Simulation summary

Mn₄S₂Te₃Zn (R3m) by HSE12 → magnetic moment 2.00 Bohr magnetons per atom
Ba₂Fe₂O₆Sr (I4/mmm) by r²SCAN+U shifted to the HSE06 gap → energy at which direct absorption first reaches 1 per micrometre 3.86 eV, computed onset energy in excess of the band gap E_g 0.54 eV, energy at which direct absorption first reaches 10 per micrometre 4.04 eV, optical absorption coefficient for vertical transitions at a wavelength of 589 nm 0.00 per μm, photovoltaic efficiency limit of a 0.5 μm film from direct optical transitions 0.2 %
Ca₂IrPtSn₄ (Amm2) by DFT-r2SCAN → Fermi-level density of states 0.35 per eV per atom
C₁₁H₁₇N₅O (P1̄) by r²SCAN+rVV10 → number of electrons in occupied 2p states per N atom 3.3, occupied N 2p band centre relative to the VBM -3.99 eV
caesium thiocyanate (CsSCN) (Pnma) by vdW-DF-cx → longitudinal elastic wave velocity 2.51 km s⁻¹, shear wave velocity 1.27 km s⁻¹, θ_Debye 138 K; vs lab value: Debye temperature = 132 K (from elastic constants, from room-temperature ultrasonic elastic constants)
C₁₂H₁₅Cl₃ (P1̄) by r²SCAN+rVV10 shifted to the HSE06 gap → RI at 589 nm (vibration direction 28° from b) 1.68, RI at 589 nm (28° from the c axis) 1.88, refractive index n at 29° from [100] (λ = 589 nm) 1.89
Ir₅NiRh₆ (Cmmm) by DFT-r2SCAN → DOS at the Fermi level (SOC included) 1.05 per eV per atom, spin-orbit-corrected cohesive energy E_coh 5.68 eV atom⁻¹
La₄Mg₅Sc (P4/mmm) by DFT-r2SCAN (remark: metallic, and in good metals electrons carry most of the heat) → bulk-to-shear modulus ratio 1.76, longitudinal speed of sound 3.98 km s⁻¹, transverse elastic wave velocity v_t 2.26 km s⁻¹, mean sound speed 2.52 km s⁻¹, θ_Debye 242 K, minimum lattice thermal conductivity κ_min 0.49 W/m·K
SrWN3 (C2/m), (010) surface by DFT-r2SCAN → γ_surf 1.00 J m-2
chalcopyrite As₂MgSn (I4̄2d), magnesium vacancy, under the most favorable growth conditions for the defect by r²SCAN+rVV10 with HSE06 band edges (remark: further charges may be stable) → E_f(q = +2, E_F = E_VBM) 1.50 eV, E_f(q = +1, E_F = E_VBM) 1.81 eV, E_f(q = 0, E_F = E_VBM) 2.26 eV, E_f(q = -1, E_F = E_VBM) 2.82 eV, E_f(q = -2, E_F = E_VBM) 3.28 eV
Ag₂HgSnTe₄ (I4̄) by r²SCAN+rVV10 → volume 33.4 Å^3/atom
Br₃Pd (C2/m), ultrathin sheet, 1L nanosheet by r²SCAN+D3(BJ)-ATM → cleaving energy 0.28 J m-2
CrGa₂Ru₄Sc (P4/mmm) by DFT-r2SCAN → imaginary part of the interband dielectric function at 3 eV 22, imaginary part of the interband dielectric function at 5 eV 10
Al₃Co₄Nb (P4/mmm) by HISS → computed bandgap energy 0.00 eV
Pd₁₃Rh₂ (P1̄) by DFT-r2SCAN → magnetic moment 0.57 Bohr magnetons per atom
Cu₄SnTe₄ (I4/mmm) by r²SCAN+rVV10 → volume 21.3 Å^3/atom
2D heterostructure MgI₂/PtSeS by HSE06 with r²SCAN's spin-orbit shift → computed E_g(bottom layer) 2.11 eV, computed E_g(top layer) 4.25 eV
BaSr2As2 (P-3m1), holes by HSE06+SOC → 300 K Seebeck coefficient when doped to 1e+18 carriers per cubic centimeter 681 μV/K, 300 K Seebeck coefficient when doped to 1e+19 carriers per cubic centimeter 483 μV/K, 300 K Seebeck coefficient when doped to 1e+20 carriers per cubic centimeter 294 μV/K, 300 K Seebeck coefficient when doped to 1e+21 carriers per cubic centimeter 127 μV/K
SrLa (P4/nmm) by DFT-r2SCAN → number of electrons per f.u. not assigned to any atom 0.02
Pd₃RuSc₄ (P4/mmm) by DFT-r2SCAN → orbital-resolved DOS at E_F for Sc 3d (eV⁻¹ per Sc atom) 0.47, orbital-resolved DOS at E_F for Ru 4d (eV⁻¹ per Ru atom) 0.18, orbital-resolved DOS at E_F for Pd 4d (eV⁻¹ per Pd atom) 0.17
AgGa₃Ge₂Y₃ (P6̄2m) by DFT-r2SCAN → ρλ along the worst axis 24.6 ×10⁻¹⁶ Ω m²
A15 AlMo₃ (Pm3̄n), (210) surface by DFT-r2SCAN → γ_surf 3.03 J m-2
Ca₂Ge₄InPd₃ (P4̄m2) by DFT-r2SCAN → E_f -0.61 eV atom⁻¹
Cs₂MnO₄Si (Cmc2₁) by DFT-HSE06 → size of the largest magnetic moment inside any manganese atomic sphere 3.99 μ_B
holmium (Ho) (Fm3̄m) by DFT-r2SCAN (remark: metallic, and in good metals electrons carry most of the heat) → bulk-to-shear modulus ratio 1.85, longitudinal speed of sound 2.81 km s⁻¹, transverse elastic wave velocity v_t 1.57 km s⁻¹, mean sound speed 1.75 km s⁻¹, θ_Debye 166 K, minimum lattice thermal conductivity κ_min 0.34 W/m·K; vs lab value: Ho (P63/mmc): longitudinal speed of sound = 3.04 km/s (298 K), transverse speed of sound = 1740 m/s; Ho (phase not stated): Debye temperature = 190 K (from elastic constants, at 0 K)
K₃NpRb₂S₆ (C2/m) by r²SCAN+rVV10 → E_f -1.30 eV atom⁻¹
Zr4PdHg (P4/mmm) by DFT-r2SCAN → lowest ω_opt(Γ) (< 0 if imaginary) 69.16 cm^-1
CaGaO₅Sb (C2/c) by DFT-r2SCAN → number of electrons in occupied 4s states per Ga atom 0.5, occupied Ga 4s band centre relative to the VBM -5.47 eV, number of electrons in occupied 4p states per Ga atom 0.8, occupied Ga 4p band centre relative to the VBM -3.22 eV, number of electrons in occupied 5s states per Sb atom 0.7, occupied Sb 5s band centre relative to the VBM -7.86 eV
HgNa₂S₃SiTe (Cm) by DFT-PBEsol → volume 24.9 Å^3/atom
CaLa₂Sn (P4/mmm) by DFT-r2SCAN → Re ε_r at 633 nm wavelength -2.7, imaginary permittivity ε″ at 633 nm 15
B20 NiSi (P213) by DFT-r2SCAN → temperature coefficient of resistance (TCR) at 300 K 0.37 % per K, electrical resistivity at 77 K 5.3 micro-ohm cm, resistivity of a 8 nm nanowire along the most favorable of the three axes at 300 K 61 micro-ohm cm, electronic mean free path λ at T = 300 K weighted by contribution to the current 6.8 nm, transport relaxation time τ_tr (Drude model, 300 K) 16 fs, electronic heat conductivity λ_e at 300 K by the Wiedemann–Franz–Lorenz law 21 W/m·K
OSrZn (P4/nmm) by DFT-r2SCAN → E_f -1.90 eV atom⁻¹